Simulation summary

| Compound | Symmetry | System | Theory | Remark | Result | expt. |
|---|---|---|---|---|---|---|
| ordered Ta0.8Nb0.2W | P4/mmm, tetragonal | - | r2SCAN | - | formation energy relative to the convex hull 16 meV per atom; atomisation energy per atom 7.89 eV per atom; density of states at the Fermi energy 0.74 per eV per atom; bare Sommerfeld coefficient 3.50 mJ/(mol K²); calculated density 17.15 g/cm3; formation energy with SOC -0.082 eV per atom | - |
| Co2HfSi | Fm-3m, cubic | - | r2SCAN | - | formation energy relative to the convex hull 70 meV per atom; atomisation energy per atom 5.69 eV per atom; density of states at the Fermi energy 0.17 per eV per atom; bare Sommerfeld coefficient 1.64 mJ/(mol K²); calculated density 10.39 g/cm3; formation energy with SOC -0.573 eV per atom | - |
| B1 LaP | - | - | r2SCAN, quasi-harmonic to first order, at constant pressure, with the electrons' part, if any | - | heat capacity at constant pressure at 300 K (r2SCAN) 47.8 J/(mol K) | heat capacity 44.36 J/(mol K) (single crystal, 300 K, relaxation calorimetry) |
| ordered Mg0.7Zn0.3 | P6_3mc, hexagonal | - | r2SCAN | - | formation energy relative to the convex hull 43 meV per atom; atomisation energy per atom 1.67 eV per atom; density of states at the Fermi energy 0.31 per eV per atom; bare Sommerfeld coefficient 0.74 mJ/(mol K²); calculated density 3.02 g/cm3 | Mg0.7Zn0.3 (amorphous): density 2.92 g/cm³ |
| BaNi2Ga9 | P6/mmm | - | r2SCAN | - | formation energy relative to the convex hull 73 meV per atom; atomisation energy per atom 3.40 eV per atom; density of states at the Fermi energy 0.34 per eV per atom; bare Sommerfeld coefficient 9.7 mJ/(mol K²); calculated density 6.79 g/cm3 | - |
| AgTiNbO5 | C2/m, monoclinic | - | PET-MAD, harmonic, at constant volume, on a structure that the potential relaxed and DFT didn't | - | constant-volume heat capacity C_V at 298 K (MLIP, harmonic approximation) 155.2 J/(mol K) | - |
| Ba2La3S6 | C2/m, monoclinic | - | r2SCAN+rVV10 | - | formation energy relative to the convex hull 73 meV per atom; atomisation energy per atom 5.66 eV per atom; density of states at the Fermi energy 0.31 per eV per atom; bare Sommerfeld coefficient 7.9 mJ/(mol K²); calculated density 4.33 g/cm3 | - |
| YNiGe | Pnma, orthorhombic | - | r2SCAN | - | formation energy relative to the convex hull 0.0 meV per atom; atomisation energy per atom 5.05 eV per atom; density of states at the Fermi energy 0.54 per eV per atom; bare Sommerfeld coefficient 3.78 mJ/(mol K²); calculated density 6.91 g/cm3 | - |
| Mg3HfNi4 | P4/mmm | (110) surface, 4.3 Å film | PBEsol+DMFT | - | γ 14.544 mJ/(mol K²) | - |
| NdMg5Ni | Cmcm, orthorhombic | - | r2SCAN | - | formation energy relative to the convex hull 7 meV per atom; density of states at the Fermi energy 0.40 per eV per atom; bare Sommerfeld coefficient 6.58 mJ/(mol K²); calculated density 3.52 g/cm3 | - |
| AgAlO2 | I-42d, tetragonal | - | PET-OMAD-S (machine-learned potential) | - | frequency of the lowest Γ-point optical mode (negative values denote imaginary frequencies) 66.31 cm-1; direction-averaged CLTE at 300 K 4.644 ppm/K; Grüneisen parameter at 300 K 0.680; C_p(300 K) 76.04 J/(mol K); entropy S at T = 298.15 K 97.80 J/(mol K) | - |
| TlBSe3 | Cc, monoclinic | - | r2SCAN | - | S_vib(50 K) 51.5 J/(mol K); S_vib(100 K) 97.0 J/(mol K); S_vib(200 K) 158.5 J/(mol K); S_vib(298 K) 200.0 J/(mol K); S_vib(600 K) 281.0 J/(mol K); S_vib(1000 K) 343.0 J/(mol K) | - |
| RhIrO4 | I4_1md, tetragonal | - | r2SCAN | - | formation energy relative to the convex hull 6 meV per atom; atomisation energy per atom 4.96 eV per atom; density of states at the Fermi energy 0.54 per eV per atom; bare Sommerfeld coefficient 7.62 mJ/(mol K²); calculated density 9.47 g/cm3; formation energy with SOC -0.995 eV per atom | - |
| Ca3Pd2Zn2 | Pbcm, orthorhombic | - | r2SCAN | - | formation energy relative to the convex hull 0.0 meV per atom; atomisation energy per atom 3.07 eV per atom; density of states at the Fermi energy 0.47 per eV per atom; bare Sommerfeld coefficient 7.77 mJ/(mol K²); calculated density 4.88 g/cm3 | - |
| Ti5Ru (10-10) surface | P6_3/mmc, hexagonal | d_slab = 9.4 Å | PBEsol+DMFT | - | γ 21.990 mJ/(mol K²) | - |
| MgGeAs2 | I-42d, tetragonal | - | r2SCAN | - | direction-averaged CLTE at 300 K 4.940 ppm/K; Grüneisen parameter at 300 K 0.573; C_p(300 K) 92.12 J/(mol K); entropy S at T = 298.15 K 127.64 J/(mol K) | - |
| amorphous Ta27.3Ge1.4O71.2 | - | - | r2SCAN+rVV10 | a learned potential made the glass | vibrational entropy at 300 K 2.47 k_B per atom; zero-point vibrational energy 72.0 meV per atom | - |
| NiPt (001) surface | I4_1/amd, tetragonal | d_slab = 7.6 Å | PBEsol+DMFT | - | γ 15.004 mJ/(mol K²) | - |
| PbGeSi4 | Imm2, orthorhombic | - | r2SCAN | - | frequency of the lowest Γ-point optical mode (negative values denote imaginary frequencies) 62.34 cm-1; direction-averaged CLTE at 300 K 4.023 ppm/K; Grüneisen parameter at 300 K 0.585; C_p(300 K) 129.12 J/(mol K); entropy S at T = 298.15 K 161.46 J/(mol K) | - |
| InAl2Sb3 | Imm2, orthorhombic | - | PBEsol | - | frequency of the lowest Γ-point optical mode (negative values denote imaginary frequencies) 47.83 cm-1; direction-averaged CLTE at 300 K 4.280 ppm/K; Grüneisen parameter at 300 K 0.514; C_p(300 K) 139.86 J/(mol K); entropy S at T = 298.15 K 222.06 J/(mol K) | - |
| Tm2O2S | P-3m1, trigonal | - | r2SCAN | - | S_vib(50 K) 9.0 J/(mol K); S_vib(100 K) 33.0 J/(mol K); S_vib(200 K) 81.0 J/(mol K); S_vib(298 K) 119.5 J/(mol K); S_vib(600 K) 198.5 J/(mol K); S_vib(1000 K) 260.5 J/(mol K) | - |
| Cr2Fe3CoGa2C2 | Fmmm, orthorhombic | - | PBEsol+DMFT | - | γ 159.2 mJ/(mol K²) | - |
| CdAs2 | I4_122, tetragonal | - | PBEsol | - | frequency of the lowest Γ-point optical mode (negative values denote imaginary frequencies) 49.95 cm-1; direction-averaged CLTE at 300 K 7.312 ppm/K; Grüneisen parameter at 300 K 0.599; C_p(300 K) 71.70 J/(mol K); entropy S at T = 298.15 K 120.30 J/(mol K) | - |
| YAgAu3 | P21/m | - | r2SCAN | - | formation energy relative to the convex hull 55 meV per atom; atomisation energy per atom 4.00 eV per atom; density of states at the Fermi energy 0.31 per eV per atom; bare Sommerfeld coefficient 3.70 mJ/(mol K²); calculated density 13.49 g/cm3; formation energy with SOC -0.553 eV per atom | - |
| Rb3Be2F8 | R-3m, rhombohedral | - | r2SCAN | - | formation energy relative to the convex hull 48 meV per atom; atomisation energy per atom 4.34 eV per atom; density of states at the Fermi energy 1.01 per eV per atom; bare Sommerfeld coefficient 30.8 mJ/(mol K²); calculated density 3.47 g/cm3 | - |
| V3Ga | Cmcm, orthorhombic | - | r2SCAN | - | formation energy relative to the convex hull 29 meV per atom; atomisation energy per atom 4.46 eV per atom; density of states at the Fermi energy 0.49 per eV per atom; bare Sommerfeld coefficient 4.64 mJ/(mol K²); calculated density 6.80 g/cm3 | V3Ga (A15 (Cr3Si type), Pm-3n): density 6.6 g/cm³; V3Ga (Pm-3n): Sommerfeld coefficient 96.8 mJ/(mol K²) |
| Ti3W2Zn | - | (110) slab, approximately 9 Å thick, with Hf on the outermost Ti sites | PBEsol+DMFT | - | γ 13.980 mJ/(mol K²) | - |
| Ni4Zn3Al | P4/mmm, tetragonal | - | r2SCAN | - | formation energy relative to the convex hull 3 meV per atom; atomisation energy per atom 3.68 eV per atom; density of states at the Fermi energy 0.38 per eV per atom; bare Sommerfeld coefficient 7.20 mJ/(mol K²); calculated density 8.18 g/cm3 | - |
| CaMn3Ga4O12 | Im-3 | - | r2SCAN+U | - | formation energy relative to the convex hull 97 meV per atom; density of states at the Fermi energy 0.30 per eV per atom; bare Sommerfeld coefficient 14.2 mJ/(mol K²); calculated density 5.62 g/cm3 | - |
| TaON | P2_1/c, monoclinic | - | a learned potential, quasi-harmonic to first order, at constant pressure, without any electrons' part, on a structure that the potential relaxed and DFT didn't | - | constant-pressure heat capacity at 300 K from a machine-learning potential 52.8 J/(mol K) | - |
| RhPt4Ag3 | P3m1 | - | PBEsol+DMFT | - | γ 29.520 mJ/(mol K²) | - |
| MgNi2Ga | Fm-3m, cubic | - | PBEsol+DMFT | - | γ 6.308 mJ/(mol K²) | - |